First-principles data

When NiV2Se5 (Cmcm) is calculated with r²SCAN+rVV10, the maximum spin moment within an atomic sphere is 0.82 μB, the average spin splitting within 1 eV below the valence band maximum is 0.018 eV, the avg. spin splitting (CBM to CBM + 1 eV) is 0.012 eV and the ΔE (lowest non-altermagnetic order minus lowest altermagnetic order) is -1.1 meV per magnetic atom.

We ran r²SCAN+rVV10 with HSE06 band edges on a S(Hg) center in ordered Hg0.75Cd0.25S (Pmn2_1) (4b lattice site, (x, y, z) = (0.25, 0.33, 0.5), growth limit where this defect forms most easily) (remark: further charges may be stable) and found that its energy of formation for net charge +2 with the electron chemical potential at the VBM is 0.69 eV, its energy of formation for net charge +1 with the electron chemical potential at the VBM is 0.99 eV and its energy of formation for net charge 0 with the electron chemical potential at the VBM is 1.55 eV.

When BaPb(CO3)2 (C2/c) is calculated with r²SCAN shifted to the HSE06 gap with spin–orbit coupling, the energy at which direct absorption first reaches 1 per micrometre is 5.36 eV, the calculated absorption onset relative to the band gap is 0.03 eV, the energy at which direct absorption first reaches 10 per micrometre is 5.54 eV, the α at 589 nm (direct transitions only) is 0.00 per μm and the ideal solar cell efficiency for a 0.5 μm thick absorber with direct absorption only is 0.0 %.

When CO2 (Fm-3m) is calculated with r²SCAN+rVV10, the V/N is 7.3 Å³ per atom. When CO2 (Pa-3) is measured, the volume is 14.82 Å³/atom (150 K, diffraction).

When n-type carriers in Ca3Ga5 (Cmcm) is calculated with HSE06 with spin–orbit coupling, the Seebeck coefficient (1e+20 cm⁻³ doping, 300 K) is 6 μV K⁻¹.

When Rb2Cu2HfS4 (C222) is calculated with HSEsol, the lowest q = 0 optical phonon frequency ν_opt (minus sign if imaginary) is 49.29 cm^-1.

We ran r2SCAN on La2B3Cl (P-6m2) and found that its L* value is 69, its CIELAB a* is 5, its b* value is 0.00 and its C*_ab is 5.

When KNiAs (C2/m) is calculated with HSE06, the calculated band-gap energy is 0.00 eV.

We ran MACE-MPA-0 (machine-learned potential) on MgIr4Zn2Ga (P4/mmm) and found that its ΔE_f is -0.29 eV atom⁻¹.

When Ni2RhAl5 (P2) is calculated with SevenNet-l3i5 (machine-learned potential), the lowest q = 0 optical phonon frequency ν_opt (minus sign if imaginary) is 53.02 cm^-1.

We ran r2SCAN on P-phase NaNbO3 and found that its calculated band-gap energy is 2.91 eV. In the lab, it shows a band gap of 3.4 eV (approximate typical value).

We ran HSE06 on Ba3YHf2O9 (P-3m1) and found that its calculated energy gap for one spin direction is 5.91 eV.

When Ta6C5 (C2/m) ((001) plane strained biaxially by +1%) is calculated with SevenNet-l3i5 (machine-learned potential), the lowest q = 0 optical phonon frequency ν_opt (minus sign if imaginary) is 87.24 cm^-1.

When Zr4IrCu (Cmmm) is calculated with r2SCAN, the resistivity × MFP, worst axis is 23.5 ×10⁻¹⁶ Ω m².

We ran r2SCAN on hexagonal YPdAl (P-62m) and found that its bulk elastic modulus is 100 GPa.

When LaScO3 (P-6m2) is calculated with r2SCAN, the electron effective mass is 0.56 m_0.

When Y5Rh4Pd (P4/mmm) is calculated with r2SCAN, the EFG V_zz (Pd) is -0.45 ×10²¹ V/m², the η_Q(Pd) is 0.00, the modulus of the palladium nuclear quadrupole coupling e²Qq/h is 7.20 MHz and the highest NQR transition frequency for Pd is 2.16 MHz.

We ran r2SCAN on Co4Pt5Cu (P4/mmm) and found that its V/N is 13.4 Å³ per atom.

When C2/c YNbO4(010) on P42/mnm TiO2(100) is calculated with r²SCAN+rVV10 with HSE06 band edges, the valence-band offset (YNbO4 minus TiO2) is -0.582 eV and the conduction-band offset (YNbO4 minus TiO2) is 1.23 eV.

When Sr3In2Ge4 (C2/m) is calculated with r2SCAN, the C46 is 2.6 GPa.

When α-CsSO2F (Pnma) is calculated with r2SCAN, the modulus of the sulfur nuclear quadrupole coupling e²Qq/h is 35.5 MHz, the highest NQR transition frequency for S is 19.3 MHz, the EFG V_zz (O) is 9.77 ×10²¹ V/m², the η_Q(O) is 0.60, the modulus of the oxygen nuclear quadrupole coupling e²Qq/h is 6.04 MHz and the highest NQR transition frequency for O is 1.71 MHz.

When a rhombohedral LaCuO2(01-12)/rhombohedral CuGaO2(01-12) stack is calculated with r²SCAN+rVV10 with HSE06 band edges, the valence-band offset (LaCuO2 minus CuGaO2) is -1.11 eV and the conduction-band offset (LaCuO2 minus CuGaO2) is 0.270 eV.

When CaLaFeVO6 (P1) is calculated with r²SCAN+U, the m_h* at 2° from [1−10] is 8.9 m_0.

We ran r²SCAN+rVV10 on a cubic ScPd3(111)/rhombohedral LiCoO2(0001) junction and found that its shortest interatomic distance across the interface is 2.16 angstrom and its interfacial dipole is 3.25 eV.

We ran r²SCAN shifted to the HSE06 gap on Ce(TeO3)2 (P2_1/c) and found that its calculated absorption onset relative to the band gap is 0.08 eV, its energy at which direct absorption first reaches 10 per micrometre is 2.97 eV, its α at 589 nm (direct transitions only) is 0.00 per μm and its ideal solar cell efficiency for a 0.5 μm thick absorber with direct absorption only is 6.9 %.

We ran HSE06 on ErFeO3 orthoferrite (at the r2SCAN-D3 optimized geometry) (remark: on the structure from r²SCAN+D3, of the electrons alone, at long wavelengths) and found that its index of refraction is 2.23 and its Δn is 0.0574.

When BaPd2SnS4 (C2) is calculated with r2SCAN, the EFG V_zz (Ba) is 5.55 ×10²¹ V/m², the η_Q(Ba) is 0.20, the modulus of the barium nuclear quadrupole coupling e²Qq/h is 31.6 MHz, the highest NQR transition frequency for Ba is 15.9 MHz, the EFG V_zz (Sn) is 10.9 ×10²¹ V/m² and the η_Q(Sn) is 0.87.

We ran r²SCAN+rVV10 on a cubic Mg2Sn(111)/orthorhombic SrCaGe(001) junction and found that its work of separation is 1.15 J m-2, its shortest interatomic distance across the interface is 2.58 angstrom and its interfacial dipole is 0.76 eV.

When CeCoIn5 (P4/mmm) is calculated with vdW-DF2, the G (polycrystalline average) is 24.9 GPa, the tensile modulus (isotropic) is 63.6 GPa, the polycrystalline Poisson's ratio ν is 0.276, the second-order elastic constant C11 is 81.2 GPa, the second-order elastic constant C12 is 29.1 GPa and the second-order elastic constant C13 is 31.2 GPa.

When Rb2AgCu2F7 (I4/mmm) is calculated with r²SCAN+U, the average Rb Bader charge is 0.90 e, the average Ag Bader charge is 0.82 e, the average Cu Bader charge is 1.45 e and the average F Bader charge is -0.79 e.

When p-type conduction in SrHf(BO3)2 (R-3) is calculated with r²SCAN with spin–orbit coupling, the maximum power factor per unit relaxation time (PF/τ) at 300 K is 18 ×10¹⁰ W/(m K² s), the maximum power factor per unit relaxation time (PF/τ) at 600 K is 26 ×10¹⁰ W/(m K² s) and the maximum power factor per unit relaxation time (PF/τ) at 900 K is 25 ×10¹⁰ W/(m K² s).

When ZrPt2Zn (Fm-3m) is calculated with r2SCAN, the interband contribution to ε_2 at 3 eV is 9.5 and the interband contribution to ε_2 at 5 eV is 12.